Calculations on VMgO₃ (R3̄) (double counting: following, kelvin: 600) with PBEsol+DMFT at 600 K, paramagnetic yield a paramagnet's gap by DMFT of 0.0 eV, a paramagnet's largest lasting local moment along one axis by DMFT of 0.9 μB and a largest instantaneous local moment along one axis by DMFT of 1.53 μB. Calculations on LuNi4As2 (P42/mnm) with PBEsol+DMFT at 600 K with a fixed double counting, paramagnetic yield a paramagnet's gap by DMFT of 0.0 eV, a mass enhancement by DMFT of 1.4, an electronic heat capacity coefficient γ by DMFT, per formula unit of 12.8 mJ/(mol K²), a largest instantaneous local moment along one axis by DMFT of 1.00 μB and a paramagnet's largest lasting local moment along one axis by DMFT of 0.1 μB. With PBEsol+DMFT at 600 K with a fixed double counting, paramagnetic, we obtain for Nb2Mn4Si5 (Ibam) (double counting: fixed, kelvin: 600) a paramagnet's gap by DMFT of 0.0 eV, a mass enhancement by DMFT of 2.3, an electronic heat capacity coefficient γ by DMFT, per formula unit of 79.7 mJ/(mol K²), a paramagnet's largest lasting local moment along one axis by DMFT of 1.3 μB and a largest instantaneous local moment along one axis by DMFT of 2.31 μB. Calculations on FeBa₂O₄ (Cmce) (double counting: fixed, kelvin: 600) with PBEsol+DMFT at 600 K with a fixed double counting, paramagnetic yield a paramagnet's gap by DMFT of 0.0 eV, a paramagnet's largest lasting local moment along one axis by DMFT of 3.4 μB and a largest instantaneous local moment along one axis by DMFT of 3.58 μB. With PBEsol+DMFT at 600 K, paramagnetic, we obtain for NiCu₃KO₆ (R3̄m) (double counting: following, kelvin: 600) a paramagnet's gap by DMFT of 0.0 eV, a mass enhancement by DMFT of 2.4, an electronic heat capacity coefficient γ by DMFT, per formula unit of 61.5 mJ/(mol K²), a paramagnet's largest lasting local moment along one axis by DMFT of 0.5 μB and a largest instantaneous local moment along one axis by DMFT of 0.89 μB. Calculations on chromium(II) oxide (I4/mmm) (double counting: following, kelvin: 600) with PBEsol+DMFT at 600 K, paramagnetic yield a paramagnet's gap by DMFT of 0.0 eV, a paramagnet's largest lasting local moment along one axis by DMFT of 3.8 μB and a largest instantaneous local moment along one axis by DMFT of 3.89 μB. With PBEsol+DMFT at 600 K with a fixed double counting, paramagnetic, we obtain for AlIr₄Fe₃ (P3̄m1) (double counting: fixed, kelvin: 600) a paramagnet's gap by DMFT of 0.0 eV, a paramagnet's largest lasting local moment along one axis by DMFT of 2.7 μB and a largest instantaneous local moment along one axis by DMFT of 2.89 μB. With PBEsol+DMFT at 600 K with a fixed double counting, paramagnetic, we obtain for Cr3IrN (Pm-3m) (double counting: fixed, kelvin: 600) a paramagnet's gap by DMFT of 0.0 eV, a mass enhancement by DMFT of 1.7, an electronic heat capacity coefficient γ by DMFT, per formula unit of 34.7 mJ/(mol K²), a paramagnet's largest lasting local moment along one axis by DMFT of 0.8 μB and a largest instantaneous local moment along one axis by DMFT of 2.22 μB. Calculations on CoMn (Pm3̄m) (double counting: fixed, kelvin: 600) with PBEsol+DMFT at 600 K with a fixed double counting, paramagnetic yield a paramagnet's gap by DMFT of 0.0 eV, a paramagnet's largest lasting local moment along one axis by DMFT of 3.2 μB and a largest instantaneous local moment along one axis by DMFT of 3.46 μB. With PBEsol+DMFT at 600 K with a fixed double counting, paramagnetic, we obtain for Fe4Pt (R-3m) (double counting: fixed, kelvin: 600) a paramagnet's gap by DMFT of 0.0 eV, a paramagnet's largest lasting local moment along one axis by DMFT of 2.4 μB and a largest instantaneous local moment along one axis by DMFT of 2.66 μB. Calculations on PdIrCo₆ (Fm3̄m) (double counting: fixed, kelvin: 1200) with PBEsol+DMFT at 1200 K with a fixed double counting, paramagnetic yield a paramagnet's gap by DMFT of 0.0 eV, a mass enhancement by DMFT of 2.1, an electronic heat capacity coefficient γ by DMFT, per formula unit of 106.3 mJ/(mol K²), a paramagnet's largest lasting local moment along one axis by DMFT of 1.1 μB and a largest instantaneous local moment along one axis by DMFT of 1.69 μB. Calculations on CsMg2Mn2As3 (P4mm) (double counting: following, kelvin: 600) with PBEsol+DMFT at 600 K, paramagnetic yield a paramagnet's gap by DMFT of 1.0 eV, a paramagnet's largest lasting local moment along one axis by DMFT of 4.7 μB and a largest instantaneous local moment along one axis by DMFT of 4.70 μB. Calculations on Ni₄HfAs₂ (P4₂/mnm) with PBEsol+DMFT at 600 K with a fixed double counting, paramagnetic yield a paramagnet's gap by DMFT of 0.0 eV, a mass enhancement by DMFT of 1.4, an electronic heat capacity coefficient γ by DMFT, per formula unit of 20.5 mJ/(mol K²), a largest instantaneous local moment along one axis by DMFT of 0.99 μB and a paramagnet's largest lasting local moment along one axis by DMFT of 0.1 μB. Calculations on Ni₂Fe₃Th (P6/mmm) (double counting: fixed, kelvin: 600) with PBEsol+DMFT at 600 K with a fixed double counting, paramagnetic yield a paramagnet's gap by DMFT of 0.0 eV, a mass enhancement by DMFT of 3.6, an electronic heat capacity coefficient γ by DMFT, per formula unit of 77.0 mJ/(mol K²), a paramagnet's largest lasting local moment along one axis by DMFT of 1.8 μB and a largest instantaneous local moment along one axis by DMFT of 2.37 μB. Calculations on manganese dioxide (I4/m) (double counting: following, kelvin: 600) with PBEsol+DMFT at 600 K, paramagnetic yield a paramagnet's gap by DMFT of 1.9 eV, a paramagnet's largest lasting local moment along one axis by DMFT of 2.9 μB and a largest instantaneous local moment along one axis by DMFT of 3.13 μB. When MnO2 (α, I4/m) is measured, the band gap is 1.3 eV. With PBEsol+DMFT at 600 K with a fixed double counting, paramagnetic, we obtain for NiCaAsH (P4/nmm) a paramagnet's gap by DMFT of 0.0 eV, a mass enhancement by DMFT of 1.2, an electronic heat capacity coefficient γ by DMFT, per formula unit of 4.8 mJ/(mol K²), a largest instantaneous local moment along one axis by DMFT of 1.00 μB and a paramagnet's largest lasting local moment along one axis by DMFT of 0.1 μB. With PBEsol+DMFT at 600 K, paramagnetic, we obtain for Cr₂MnSe₄ (Fd3̄m) (double counting: following, kelvin: 600) a paramagnet's gap by DMFT of 0.9 eV, a paramagnet's largest lasting local moment along one axis by DMFT of 4.7 μB and a largest instantaneous local moment along one axis by DMFT of 4.76 μB. Calculations on CoLi₂O₃ (C2/m) (j: 0.3, double counting: following, kelvin: 600) with PBEsol+DMFT at 600 K with J = 0.3 eV, paramagnetic yield a paramagnet's gap by DMFT of 0.0 eV, a paramagnet's largest lasting local moment along one axis by DMFT of 0.9 μB and a largest instantaneous local moment along one axis by DMFT of 1.43 μB. Calculations on VNiO₃ (P1̄) (j: 0.2, double counting: following, kelvin: 600) with PBEsol+DMFT at 600 K with J = 0.2 eV, paramagnetic yield a paramagnet's gap by DMFT of 0.0 eV, a paramagnet's largest lasting local moment along one axis by DMFT of 1.6 μB and a largest instantaneous local moment along one axis by DMFT of 1.75 μB. Calculations on Co₄KO₈ (I4/m) (u: 7.4, double counting: following, kelvin: 600) with PBEsol+DMFT at 600 K with U = 7.4 eV, paramagnetic yield a paramagnet's gap by DMFT of 0.0 eV, a mass enhancement by DMFT of 1.8, an electronic heat capacity coefficient γ by DMFT, per formula unit of 95.6 mJ/(mol K²), a paramagnet's largest lasting local moment along one axis by DMFT of 0.5 μB and a largest instantaneous local moment along one axis by DMFT of 1.46 μB. With PBEsol+DMFT at 600 K with a fixed double counting, paramagnetic, we obtain for NiTa3S6 (P6322) (double counting: fixed, kelvin: 600) a paramagnet's gap by DMFT of 0.0 eV, a mass enhancement by DMFT of 1.7, an electronic heat capacity coefficient γ by DMFT, per formula unit of 33.7 mJ/(mol K²), a paramagnet's largest lasting local moment along one axis by DMFT of 0.6 μB and a largest instantaneous local moment along one axis by DMFT of 1.09 μB. Measurements on NiTa3S6 (P6322) find a band gap of 0 eV (metallic, no gap). Calculations on CrSrTeO₆ (Cc) (double counting: following, kelvin: 1200) with PBEsol+DMFT at 1200 K, paramagnetic yield a paramagnet's gap by DMFT of 0.0 eV, a paramagnet's largest lasting local moment along one axis by DMFT of 2.0 μB and a largest instantaneous local moment along one axis by DMFT of 2.31 μB. With PBEsol+DMFT at 600 K, paramagnetic, we obtain for nickel oxide (Fm3̄m) (double counting: following, kelvin: 600) a paramagnet's gap by DMFT of 4.4 eV, a paramagnet's largest lasting local moment along one axis by DMFT of 1.9 μB and a largest instantaneous local moment along one axis by DMFT of 1.91 μB. As measured, NiO (rocksalt, Fm-3m) has a band gap of 3.8 eV (reflectance). With PBEsol+DMFT at 600 K, paramagnetic, we obtain for LaTiO3 (Imma) (double counting: following, kelvin: 600) a paramagnet's gap by DMFT of 0.0 eV, a mass enhancement by DMFT of 2.3, an electronic heat capacity coefficient γ by DMFT, per formula unit of 15.2 mJ/(mol K²), a paramagnet's largest lasting local moment along one axis by DMFT of 0.6 μB and a largest instantaneous local moment along one axis by DMFT of 1.34 μB. Experiment gives LaTiO3 (phase not stated) a band gap of 0.2 eV (Mott insulating phase, approximate). Calculations on ZrCu₃Ba₄O₉ (Pm3̄n) (double counting: following, kelvin: 600) with PBEsol+DMFT at 600 K, paramagnetic yield a paramagnet's gap by DMFT of 0.0 eV, a mass enhancement by DMFT of 3.0, an electronic heat capacity coefficient γ by DMFT, per formula unit of 19.4 mJ/(mol K²), a paramagnet's largest lasting local moment along one axis by DMFT of 0.4 μB and a largest instantaneous local moment along one axis by DMFT of 0.83 μB. Calculations on CaYTi2O6 (Imm2) (double counting: following, kelvin: 600) with PBEsol+DMFT at 600 K, paramagnetic yield a paramagnet's gap by DMFT of 0.0 eV, a mass enhancement by DMFT of 1.6, an electronic heat capacity coefficient γ by DMFT, per formula unit of 16.7 mJ/(mol K²), a paramagnet's largest lasting local moment along one axis by DMFT of 0.3 μB and a largest instantaneous local moment along one axis by DMFT of 1.26 μB. With PBEsol+DMFT at 600 K with a fixed double counting, paramagnetic, we obtain for Ni₂Cr₃Si (I4₁/a) (double counting: fixed, kelvin: 600) a paramagnet's gap by DMFT of 0.0 eV, a paramagnet's largest lasting local moment along one axis by DMFT of 3.6 μB and a largest instantaneous local moment along one axis by DMFT of 3.81 μB. With PBEsol+DMFT at 600 K with J = 0.9 eV, paramagnetic, we obtain for Li2MnO2 (Immm) (j: 0.9, double counting: following, kelvin: 600) a paramagnet's gap by DMFT of 0.7 eV, a paramagnet's largest lasting local moment along one axis by DMFT of 4.7 μB and a largest instantaneous local moment along one axis by DMFT of 4.74 μB. Calculations on MnCaLi₃N₃ (R3̄) (j: 0.45, double counting: following, kelvin: 600) with PBEsol+DMFT at 600 K with J = 0.45 eV, paramagnetic yield a paramagnet's gap by DMFT of 0.0 eV, a paramagnet's largest lasting local moment along one axis by DMFT of 0.9 μB and a largest instantaneous local moment along one axis by DMFT of 1.92 μB. When MnCaLi3N3 (R-3) is measured, the band gap is 1.19 eV (powder, diffuse reflectance). With PBEsol+DMFT at 600 K with a fixed double counting, paramagnetic, we obtain for ZnRh₂Fe (Fm3̄m) (double counting: fixed, kelvin: 600) a paramagnet's gap by DMFT of 0.0 eV, a paramagnet's largest lasting local moment along one axis by DMFT of 2.9 μB and a largest instantaneous local moment along one axis by DMFT of 3.08 μB. With PBEsol+DMFT at 600 K, paramagnetic, we obtain for Ti₃MnN₃ (P4/mmm) (double counting: following, kelvin: 600) a paramagnet's gap by DMFT of 0.0 eV, a mass enhancement by DMFT of 2.1, an electronic heat capacity coefficient γ by DMFT, per formula unit of 17.9 mJ/(mol K²), a lasting local moment by DMFT of 1.3 μB and an instantaneous local moment by DMFT of 2.34 μB. With PBEsol+DMFT at 600 K with a fixed double counting, paramagnetic, we obtain for ZnFe₃ (Pm3̄m) (double counting: fixed, kelvin: 600) a paramagnet's gap by DMFT of 0.0 eV, a paramagnet's largest lasting local moment along one axis by DMFT of 1.8 μB and a largest instantaneous local moment along one axis by DMFT of 2.35 μB.